Calculated properties

Experimentally, AlB2 (P6/mmm) has a highest zone-centre phonon of 980 cm⁻¹ (hexagonal AlB2-type, Raman scattering). According to PET-OMat-S (machine-learned potential), aluminum diboride (P6/mmm) (remark: without LO-TO splitting) has a maximum zone-center phonon frequency (no LO-TO splitting) of 960 cm^-1.

At the r²SCAN level, the (100) surface of MoNi8 (I4/mmm) (3.7 Å film) shows a N(E) within ~0.2 eV of E<sub>F</sub> of 0.966 states/eV per atom, a spin polarisation near the Fermi level of -44.29 % and a maximum spin magnetic moment on a single atom of 0.742 μ_B.

At the r²SCAN+rVV10 level, SnTe<sub>2</sub>Se<sub>6</sub> (C2/m) shows a G-modulus of 16.6 GPa, an E of 42.1 GPa, a Poisson ratio (ν) of 0.27, a crystallographic density D<sub>x</sub> of 5.72 g/cc, a bulk modulus of elasticity of 26.1 GPa and a universal anisotropy index A^U of 2.4.

At the r²SCAN+U level, FeSr<sub>3</sub>NaO<sub>6</sub> (R-3c) shows an EFG V<sub>zz</sub> (Na) of -2.09 ×10²¹ V/m², a quadrupole asymmetry parameter for sodium of 0.00, a magnitude of the Na quadrupole coupling constant of 5.26 MHz, a highest pure quadrupole resonance frequency of sodium of 2.63 MHz, an EFG V<sub>zz</sub> (Sr) of -8.72 ×10²¹ V/m² and a quadrupole asymmetry parameter for strontium of 0.31.